Ta2C (Pnnm, orthorhombic), neutral C vacancy defect (v_C), C-rich chemical potentials by DFT (r2SCAN) -> unrelaxed formation energy 3.05 eV, change of net moment 0.0 μB
RaTiN2 (P21/c) by hybrid DFT (HSE06) -> calculated band gap 2.6 eV
LiAgBr2 (P3m1, trigonal) by r2SCAN+rVV10 -> energy above hull 50 meV/atom, cohesive energy 2.97 eV/atom, density 4.22 g/cm³
α-Li2O by hybrid DFT (HSE06) -> calculated band gap 6.7 eV [measured: optical gap = 6.6 eV (optical absorption)]
La2Pd3AuSb4 (C222, orthorhombic), Pb-for-Sb substitution (Pb_Sb) (site 2 of 3), site fraction 1/12 by hybrid DFT (HSE06) -> substitution energy 0.5 eV
Tl2RuBr6 (P4/mnc, tetragonal) by r2SCAN+rVV10 -> largest spin moment within a sphere 1.33 μB, best other order less best altermagnet -18 meV per magnetic atom
ordered Hf0.5Zr0.5PdCuAl (P-4m2, tetragonal) by DFT (r2SCAN) -> field gradient Vzz (Cu) 0.38 ×10²¹ V/m², field gradient's asymmetry (Cu) 0.89, quadrupole coupling size (Cu) 2.05 MHz, highest NQR line (Cu) 1.15 MHz
GaBNAs (P-6m2), +1% biaxial strain in the (0001) plane by r2SCAN+rVV10 -> energy relative to the unstrained cell 5.275 meV/atom, mean in-plane stress, positive in tension 5.181 GPa
Mn2InCr3Se8 (R-3m) by r2SCAN + SOC -> spin magnetisation 0.70 T
MgHfTe3 (R-3, rhombohedral) by hybrid DFT (HSE06) -> calculated band gap 1.0 eV
BaMgTiF7 (P21/c) by r2SCAN+U -> energy of formation -3.9 eV per atom
CuGaTe2 (R3m, rhombohedral) by r2SCAN+rVV10 -> absorption of a small sphere in water (400 to 700 nm) 6.9 μm²/μm³, absorption of a small sphere in water (700 to 1350 nm) 4.2 μm²/μm³
ZrMnGa2 (P4/mmm, tetragonal) by DFT (r2SCAN) -> unscreened plasma energy of free electrons 3.48 eV, lowest plasmon 15.29 eV, sunlight absorbed by an opaque piece 44 %, daylight through a 10 nm film 23 %, mean interband ε2 from 800 to 2500 nm 38
Mg2Pd2CuZn5 (P4/mbm, tetragonal) by DFT (r2SCAN) -> electrons per atom (filled shells, Pd 4d) 9.6, band centre from the Fermi level (filled shells, Pd 4d) -3.72 eV, electrons per atom (filled shells, Cu 3d) 9.8, band centre from the Fermi level (filled shells, Cu 3d) -3.26 eV, electrons per atom (filled shells, Zn 3d) 10, band centre from the Fermi level (filled shells, Zn 3d) -7.69 eV
Pd2AgSn8 (C2/m, monoclinic) by DFT (r2SCAN) -> unscreened plasma energy of free electrons 4.76 eV, least unscreened plasma energy over polarisations 4.36 eV, lowest plasmon 12.61 eV, plasmonic quality −ε1/ε2 at 633 nm 0.72, sunlight absorbed by an opaque piece 27 %, daylight through a 10 nm film 17 %
Pd2SbTe (P-6m2, hexagonal) by DFT (r2SCAN) -> nearest neighbours (Pd–Sb) 2.77 Å, nearest neighbours (Pd–Te) 2.81 Å